DFT results

Crystal; Space group; Theory; Estimated energy of Ce³⁺'s 5d-4f emission [eV]
Al3LaCaO7; No. 4; an estimate of Ce³⁺'s light (PBEsol ΔSCF and a learned potential's force constants, scaled to measurement); 3.04